DFT results

We ran r2SCAN+rVV10 on triclinic C₁₆H₁₈S₂ (P-1, triclinic) and found that its first-order pressure coefficient of the electronic gap is -186 meV/GPa, its calculated derivative of the band gap with respect to ln V is 2.02 eV, its calculated volume deformation potential of the minimum direct band gap is 2.03 eV and its inverse volume compressibility is 10.9 GPa.

When amorphous Al₀.₅₂Zr₀.₂Si₀.₁₉Mg₀.₀₉Ox is calculated with r2SCAN+rVV10 (remark: a learned potential made the glass; this method failed its lab check; its conductivities tend to be low), the Allen–Feldman thermal conductivity κ_AF at T = 100 K is 0.463 W/(m K), the Allen–Feldman thermal conductivity κ_AF at T = 150 K is 0.697 W/(m K), the Allen–Feldman thermal conductivity κ_AF at T = 200 K is 0.872 W/(m K), the Allen–Feldman thermal conductivity κ_AF at T = 250 K is 1.00 W/(m K), the Allen–Feldman thermal conductivity κ_AF at T = 400 K is 1.21 W/(m K) and the Allen–Feldman thermal conductivity κ_AF at T = 500 K is 1.28 W/(m K).

When W on Ti's site in Pb2ZrTiO6 (R3m) is calculated with DD-RSH-CAM, the double donor level (2+/+) above E_v is 2.88 eV and the double donor level (2+/+) below E_c is 1.47 eV.

We ran r2SCAN+rVV10 on monoclinic InGeF₃ (P2₁/m, monoclinic) and found that its formation energy relative to the convex hull is 207 meV per atom, its energy of cohesion is 3.94 eV atom⁻¹ and its volumetric mass density is 4.48 g/cc.

We ran GGA-PBEsol on monoclinic InGa₃As₃N (Pm, monoclinic) (+3.6% uniaxial deformation along [001]) and found that its minimum optical phonon frequency ω_min at the Γ point (imaginary modes negative) is 52.27 cm-1.

We ran r²SCAN on tetragonal MgHf₂In (P4/mmm, tetragonal) and found that its N(E_F) with SOC is 0.84 per eV per atom.

We ran r2SCAN+rVV10 on triclinic C₁₆H₁₈Se₂ (P-1, triclinic) and found that its m*_DOS (electrons) is 2.6 m_0, its N_C (300 K) is 1.1e+20 per cm³, its energy separation between the two lowest conduction bands is 0.53 eV, its hole effective mass m_p* is 6.9 m_0, its DOS effective mass m*_DOS (holes) is 6.2 m_0 and its hole effective density of states (Nv) at room temperature is 3.9e+20 per cm³.

We ran r2SCAN+rVV10 and r2SCAN on tetragonal Ag₃CuIn₄Te₈ (P-4, tetragonal) and found that its elastic tensor component C16 is 0.1 GPa.

When orthorhombic FrK₄Br₅ (Immm, orthorhombic) is calculated with PET-MAD-S 1.6+D3(BJ) (machine-learned potential) (remark: without LO-TO splitting), the top zone-centre optical mode is 137 cm-1.

We ran r2SCAN with HSE06 band edges on a H interstitial (Hᵢ) in wolframite-type indium vanadate (P2/c, monoclinic) (in the growth regime where the defect forms most readily) and found that its E_form at the VBM (q = +1) is -2.10 eV and its E_form at the VBM (q = 0) is 0.29 eV.

We ran r²SCAN on hexagonal BaPd₆Si₄ (P-6m2, hexagonal) and found that its CIE L* is 72, its a* value is 3, its CIELAB b* is 0.00 and its CIELAB chroma is 3.

We ran B3LYP on trigonal Bi₄GeTe₇ (P-3m1, trigonal) (based on the r²SCAN-rVV10 crystal structure) (remark: it relaxed far from the starting structure) and found that its calculated energy gap is 1.31 eV. In experiments on it, the band gap is 0.17 eV (layered, alternating Bi2Te3 quintuple and GeBi2Te4 septuple layers, PbBi4Te7 type, single crystal, 23 K, ARPES).

We ran r2SCAN+D3(BJ) on triclinic RbLi₂BiBr₃Cl₃ (P1, triclinic) (+1% equibiaxial strain in (100), other strain components zero) and found that its calculated energy gap is 3.99 eV.

When Fr3WH7 (Fmm2) is calculated with r²SCAN, the incompressibility is 20 GPa.

We ran r²SCAN on tetragonal B₃N₂As (I-4m2, tetragonal) (+1.5% uniaxial deformation along [110]) and found that its minimum optical phonon frequency ω_min at the Γ point (imaginary modes negative) is 273.1 cm-1, its average lattice thermal conductivity at room temperature is 78.70 W/(m K), its κ_L perpendicular to c at room temperature is 92.72 W/(m K) and its orientation-averaged phonon thermal conductivity at room temperature for isotopically pure material is 81.66 W/(m K).

When orthorhombic CaMgCu (Pbcm, orthorhombic) is calculated with MACE-MPA-0 (machine-learned potential), the minimum optical phonon frequency ω_min at the Γ point (imaginary modes negative) is 38.13 cm-1.